We ran r2SCAN+U on MnMg6CaO8 (space group No. 123) and found that its nearest-neighbour Mn–O distance is 2.09 Å, its nearest-neighbour Mg–O distance is 2.12 Å and its nearest-neighbour Ca–O distance is 2.18 Å. When InPO2S2 (space group No. 1) is calculated with DD-RSH-CAM, the calculated band gap is 4.69 eV. Measurements on ErVO4 (I41/amd) find a bulk modulus of 134 GPa (single crystal, single-crystal XRD in helium). When zircon erbium orthovanadate is calculated with revPBE, the B_0 is 123 GPa. When Nb4B2SnTe (space group No. 187) (under uniaxial strain of -1.2% in the [11-20] direction) is calculated with GGA-PBEsol, the lowest Γ-point phonon frequency excluding acoustic modes (imaginary reported as negative) is 87.85 cm⁻¹. We ran r2SCAN+rVV10 on a rutile IrO2 (101)/hexagonal SrPd5 (10-10) stack and found that its interfacial work of separation is 2.51 J/m2, its d_min (film–substrate) is 2.29 Å and its V_CPD is 2.40 eV. We ran r2SCAN meta-GGA on B2 IrAl (space group Pm-3m) and found that its volume is 13.4 Å³ per atom. When hole transport in SnBa3P3 (space group No. 14) is calculated with r2SCAN + SOC (remark: The undoped crystal's own electrons and holes change the coefficient by 10 μV/K or more up to 10¹⁸ per cm³ at 900 K, and the second set's often at heavier doping and lower temperature too. Those values hang on the gap, and on giving electrons and holes the same relaxation time. r2SCAN usually makes a gap too narrow. HSE06 gives these bands a gap of 1.37 eV), the S at carrier concentration 1e+18 cm⁻³ and T = 300 K is 502 μV/K, the S at carrier concentration 1e+19 cm⁻³ and T = 300 K is 306 μV/K and the S at carrier concentration 1e+20 cm⁻³ and T = 300 K is 134 μV/K. When AlMoNbTi (space group No. 99) is calculated with MACE-MPA-0 (machine-learned potential), the lowest Γ-point phonon frequency excluding acoustic modes (imaginary reported as negative) is 127.1 cm⁻¹. When Ga8FeDy2 (space group No. 123) is calculated with r2SCAN meta-GGA, the elastic modulus c11 is 158 GPa, the elastic modulus c12 is 30.5 GPa, the elastic modulus c13 is 47.1 GPa, the elastic modulus c33 is 157 GPa, the elastic modulus c44 is 50.5 GPa and the elastic modulus c66 is 44.9 GPa. When Ni12BaB6 (space group No. 166) is calculated with r2SCAN meta-GGA, the percentage lattice strain Δa/a at 1% volume dilatation is 0.33 and the axial strain ε_c (%) at a volume strain of 1% is 0.35. We ran r2SCAN + SOC on GaCuSr2O3S (space group No. 129) (remark: The undoped crystal's own electrons and holes change the coefficient by 10 μV/K or more up to 10¹⁸ per cm³ at 900 K, and the second set's often at heavier doping and lower temperature too. Those values hang on the gap, and on giving electrons and holes the same relaxation time. r2SCAN usually makes a gap too narrow. HSE06 gives these bands a gap of 2.05 eV) and found that its σ/τ at zero doping and T = 600 K is 6.7e-05 ×10¹⁸ per Ω m s and its σ/τ at zero doping and T = 900 K is 0.0050 ×10¹⁸ per Ω m s. We ran r2SCAN meta-GGA on MgIn6Sn2 (space group P-3m1) (remark: elastically unstable) and found that its mass density is 6.63 g/cm^3. We ran r2SCAN meta-GGA on a pair made of B substituting for Si and a Si antisite on the Hf site in HfSiO4 (hafnium silicate) (space group No. 141) and found that its (0/−) charge transition level above the VBM is 0.75 eV, its (−/2−) charge transition level above the VBM is 4.96 eV and its (2−/3−) charge transition level above the VBM is 5.53 eV. We ran LDA+SOC on MgCaPH (space group No. 129) and found that its lowest Γ-point phonon frequency excluding acoustic modes (imaginary reported as negative) is 105.9 cm⁻¹. When Cr2PaNpO8 (space group C2) is calculated with r2SCAN+U, the formation energy is -3.01 eV atom⁻¹. We ran r2SCAN meta-GGA on Zr2FeIr (space group P4/mmm) and found that its formation energy is -0.51 eV atom⁻¹. We ran r2SCAN meta-GGA on BaSr2Mn2O9Se (space group No. 4) and found that its volume is 14.2 Å³ per atom. We ran GGA-PBEsol on GaRhS (space group No. 31) and found that its B_0 is 134 GPa. When S vacancy in As2Se2S (space group C2/m) is calculated with DD-RSH-CAM (remark: further charges may be stable; From another starting structure this defect rearranged the whole cell, so a lower form exists, its energies are upper limits, and its levels may be wrong), the (2+/0) charge transition level above the VBM is 0.51 eV and the (2+/0) charge transition level below the CBM is 0.52 eV. We ran r2SCANh on TlGaO2 (space group P41212) and found that its magnetization M is 0.00 μ_B/atom. We ran r2SCAN meta-GGA on Ir15Nb2Ta3 (space group No. 123) and found that its calculated band gap is 0.00 eV. When MnTiLaGe2 (space group No. 119) is calculated with r2SCAN meta-GGA, the formation energy is -0.71 eV atom⁻¹. We ran r2SCAN meta-GGA on ThTi2O6 (thorium titanate) (space group No. 15) and found that its rms atomic displacement of thorium per Cartesian direction at 0 K is 0.028 Å, its rms atomic displacement of titanium per Cartesian direction at 0 K is 0.040 Å and its rms atomic displacement of oxygen per Cartesian direction at 0 K is 0.056 Å. When Be3Sn2P4Se (space group P222) is calculated with r2SCAN meta-GGA, the B_0 is 79 GPa. We ran r2SCAN meta-GGA on Zn2Rh3Ta (space group No. 65) and found that its ω_p is 2.57 eV, its √⟨v_F²⟩ is 3.51 ×10⁵ m/s, its ρ_0 × λ is 29.8 ×10⁻¹⁶ Ω m², its minimum plasma energy ħω_p is 2.26 eV, its largest intraband plasma frequency is 2.74 eV and its resistivity–mean free path product along the best axis is 26.7 ×10⁻¹⁶ Ω m². When Sn2PbMgTe4 (space group No. 10) (biaxially strained by +3% in the (001) plane) is calculated with r2SCAN meta-GGA, the energy difference ΔE with respect to the unstrained lattice is 11.48 meV atom⁻¹ and the avg. in-plane stress (+ = tension) is 1.878 GPa. When the (11-20) surface of CrMoTa2N4 (space group No. 187) (7.1 Å thick) is calculated with vdW-DF2 (remark: doubtful: it includes the strain energy of another functional's geometry), the γ_surf is 1.92 J/m2. When interstitial Al in cubic aluminum antimonide (in the growth regime where the defect forms most readily) is calculated with r2SCAN+rVV10 with HSE06 band edges, the midgap formation energy is 2.18 eV. When LaC (space group No. 12) is calculated with r2SCAN+rVV10, the interband imaginary permittivity ε″ at 0.5 eV is 26, the interband imaginary permittivity ε″ at 0.75 eV is 26, the interband imaginary permittivity ε″ at 1 eV is 26, the interband imaginary permittivity ε″ at 1.25 eV is 19, the interband imaginary permittivity ε″ at 1.5 eV is 13 and the interband imaginary permittivity ε″ at 2 eV is 7.3. We ran r2SCAN+U+rVV10 on TaVI6 (space group P-31m) and found that its magnetization M is 0.25 μ_B/atom. We ran r2SCAN meta-GGA on AlNi3O6 (space group No. 146) and found that its volume is 8.9 Å³ per atom. We ran r2SCAN meta-GGA on NbInB2O6 (space group No. 31) and found that its mean Bader effective charge Q_B of In is 0.88 e, its mean Bader effective charge Q_B of Nb is 2.93 e, its mean Bader effective charge Q_B of B is 2.43 e and its mean Bader effective charge Q_B of O is -1.44 e.